{"compound": "Mg3Pt4Zn", "space_group": "I4/mmm", "method": "DFT-r2SCAN", "energy above hull [meV/atom]": 0.0, "cohesive energy [eV/atom]": 4.51, "states at Fermi level [per eV per atom]": 0.21, "unenhanced Sommerfeld coefficient [mJ/(mol K²)]": 3.92, "density [g/cm³]": 12.65, "formation energy with spin-orbit coupling [eV/atom]": -0.812}
{"compound": "Nb2CN", "space_group": "P63/mmc", "method": "PBEsol+DMFT", "electronic heat capacity coefficient γ [mJ/(mol K²)]": 3.480}
{"compound": "LaF3", "space_group": "Pnma", "method": "r2SCAN, quasi-harmonic to first order, at constant pressure, with the electrons' part, if any", "heat capacity at constant pressure at 300 K by r2SCAN [J/(mol K)]": 90.0, "experiment": "LaF3 (P-3c1): heat capacity = 90.28 J/(mol K) (298.15 K, adiabatic calorimetry)"}
{"compound": "Y₆Se₅S", "space_group": "C2/m", "method": "DFT-r2SCAN", "energy above hull [meV/atom]": 0.0, "cohesive energy [eV/atom]": 5.42, "states at Fermi level [per eV per atom]": 0.30, "unenhanced Sommerfeld coefficient [mJ/(mol K²)]": 8.4, "density [g/cm³]": 5.64}
{"compound": "hexagonal Laves phase HfFe₂", "method": "PBEsol+DMFT", "electronic heat capacity coefficient γ [mJ/(mol K²)]": 34.77}
{"compound": "Pd₆AgAl₂", "space_group": "Fmmm", "method": "PBEsol+DMFT", "electronic heat capacity coefficient γ [mJ/(mol K²)]": 6.039}
{"compound": "YSn₃", "space_group": "Cmcm", "method": "DFT-r2SCAN", "energy above hull [meV/atom]": 4, "cohesive energy [eV/atom]": 3.95, "states at Fermi level [per eV per atom]": 0.33, "unenhanced Sommerfeld coefficient [mJ/(mol K²)]": 3.08, "density [g/cm³]": 6.90, "formation energy with spin-orbit coupling [eV/atom]": -0.476, "experiment": "YSn3 (Pm-3m): formation enthalpy = -0.5421 eV/atom (calorimetry)"}
{"compound": "CuTaO3", "space_group": "C2/m", "method": "DFT-r2SCAN", "isochoric heat capacity (50 K) [J/(mol K)]": 23.0, "isochoric heat capacity (100 K) [J/(mol K)]": 48.5, "isochoric heat capacity (200 K) [J/(mol K)]": 79.5, "isochoric heat capacity (298 K) [J/(mol K)]": 96.5, "isochoric heat capacity (600 K) [J/(mol K)]": 115.5, "isochoric heat capacity (1000 K) [J/(mol K)]": 121.0}
{"compound": "Cs₃CrS₄", "space_group": "Cm", "method": "r2SCAN+rVV10", "energy above hull [meV/atom]": 60, "cohesive energy [eV/atom]": 3.46, "states at Fermi level [per eV per atom]": 0.31, "unenhanced Sommerfeld coefficient [mJ/(mol K²)]": 5.84, "density [g/cm³]": 3.73}
{"compound": "CoPd₄Pt", "space_group": "C2/m", "method": "DFT-r2SCAN", "energy above hull [meV/atom]": 23, "cohesive energy [eV/atom]": 4.50, "states at Fermi level [per eV per atom]": 0.84, "unenhanced Sommerfeld coefficient [mJ/(mol K²)]": 11.94, "density [g/cm³]": 12.93, "formation energy with spin-orbit coupling [eV/atom]": -0.035}
{"compound": "hexagonal Laves phase YbRu₂", "method": "DFT-r2SCAN", "cohesive energy [eV/atom]": 5.07, "states at Fermi level [per eV per atom]": 1.71, "unenhanced Sommerfeld coefficient [mJ/(mol K²)]": 12.12, "density [g/cm³]": 12.04, "formation energy with spin-orbit coupling [eV/atom]": -0.234}
{"compound": "Ti₂Sn", "system": "slab model of the (10-10) surface, about 8 Å thick", "method": "PBEsol+DMFT", "electronic heat capacity coefficient γ [mJ/(mol K²)]": 7.983}